Ca₂RuSi₂ in #12
functional: r2SCAN
formation energy: -0.62 eV/atom

BiCu₃S₃ in #148
functional: r2SCAN
formation energy: -0.24 eV/atom
observed: BiCu3S3 (P212121): formation enthalpy = -210 kJ/mol (at 298 K, by electromotive force measurements)

KSnSbAs2 in R3m
functional: HSE06
formation energy: -0.28 eV/atom

CuIr in #123
functional: MS2
remark: doubtful: it includes the strain energy of another functional's geometry
formation energy: 0.28 eV/atom